DFT results

| Crystal | Symmetry | System | Method | Remark | Result | experimental value |
|---|---|---|---|---|---|---|
| lutetium nickel borocarbide | #139 | - | time-dependent LDA | - | energy loss at the strongest EEL peak by time-dependent density functional theory 21.2 eV | - |
| ordered In0.25Al0.75As | #38 | - | CHGNet 0.3.0 (machine-learned potential) | - | volume per atom 24.9 A^3/atom | - |
| alpha-aluminum hydride | - | -1% (10-10) biaxial strain | PBEsol | - | isotropic shear modulus μ (Hill approximation) 50.48 GPa; Young's modulus (Voigt–Reuss–Hill average) 109.2 GPa; elastic strain energy 1.136 meV atom⁻¹; avg. in-plane stress (+ = tension) -1.284 GPa; Hill-averaged Poisson ratio 0.081 | - |
| rubidium molybdenum iodide (RbMoI4) | #11 | - | r2SCAN+rVV10 | - | maximum magnetic moment on an individual atom 2.14 μB; magnetization 0.00 T; lowest energy among non-FM spin configurations, referenced to FM -197 meV per magnetic atom | - |
| 2H-silicon carbide | - | -1.5% (10-10) biaxial strain | EDIP (force field) | - | lowest q = 0 optical phonon frequency ν_opt (minus sign if imaginary) 313.4 cm⁻¹ | - |
| thallium gold selenide (TlAuSe) | #194 | - | r2SCAN+rVV10 | - | net magnetization 0.00 μB per atom | - |
| NaAlSi | P4/nmm | +2% biaxial strain in the (001) plane | PBE | - | N(E) within ~0.2 eV of EF 0.139 states/eV per atom | - |
| ordered MnSe0.4S0.6 | #160 | - | r2SCAN+rVV10 | - | volume per atom 22.3 A^3/atom | - |
| Si5N7 | P-6 | - | r2SCAN | - | formation enthalpy -1.20 eV/atom | - |
| zinc tetracyanoplatinate | #132 | - | r2SCAN | - | volume per atom 19.3 A^3/atom | - |
| Ba2HgSn intermetallic | #225 | - | PBE | - | mass density 6.47 g/cm³; ΔE vs. competing phases -24 meV atom⁻¹; cohesive energy Ec 2.43 eV/atom | - |
| CdAs2 | I4122 | - | PBEsol | doubtful: the gap is so narrow that the bands may be inverted | hole eff. mass (directional harmonic avg.) 0.167 m0 | hole mass 0.346 m_e (in the basal plane, cyclotron resonance) |
| half-Heusler TiPtSn | F-43m | - | PBEsol | - | theoretical Eg^dir 1.526 eV | - |
| HSeY | #187 | - | perturbation theory (r2SCAN) | - | ion-clamped dielectric constant passed to AMSET 7.8 | - |
| Cu2MnTe2 | R-3m | - | r2SCAN+rVV10 | - | mass density 6.25 g/cm³; cohesive energy Ec 3.57 eV/atom | - |
| thallium yttrium selenide (TlYSe2) | #194 | - | r2SCAN+rVV10 | - | formation enthalpy -1.60 eV/atom | - |
| ordered ZnS0.5Se0.5 | #115 | +4.5% (001) biaxial strain | PBE+D3(BJ) | - | volume per atom 21.6 A^3/atom | - |
| Hf3Au2 intermetallic | #136 | - | PBE | - | formation enthalpy -0.39 eV/atom | - |
| NaCl-type zirconium monoboride | - | - | r2SCAN | - | N(E) within ~0.2 eV of EF 0.558 states/eV per atom; average Fermi velocity 6.843 10⁵ m/s; free-carrier plasma energy averaged over all directions 6.961 eV; direction-averaged resistivity scaling figure of merit (ρ0λ) 7.250 10⁻¹⁶ Ω m² | - |
| perovskite-type rubidium niobate | #38 | - | r2SCAN+rVV10 | - | volume per atom 13.5 A^3/atom | volume 13.63 Å³/atom (300 K, diffraction) |
| Bi2La3Si | #63 | - | r2SCAN | - | maximum magnetic moment on an individual atom 0.13 μB; magnetization 0.03 T; abs(P(EF)) 4 %; lowest energy among non-FM spin configurations, referenced to FM 7.4 meV per magnetic atom | - |
| cesium scandium indium iodide (Cs2ScInI6) | #225 | - | r2SCAN+rVV10 | - | mass density 4.33 g/cm³; ΔE vs. competing phases 45 meV atom⁻¹; cohesive energy Ec 3.10 eV/atom | - |
| Sc2InN3 | Immm | - | PBEsol | - | volume per atom 11.6 A^3/atom | - |
| cubic NiP2 | Pa-3 | - | r2SCAN | - | T_vis (daylight, 200 nm thick film) 0.0 %; 633 nm reflectivity 55 %; negative of the ratio of the real to the imaginary part of the permittivity at 633 nm 0.00; variation of reflectance R with polarisation at 633 nm 0 points | - |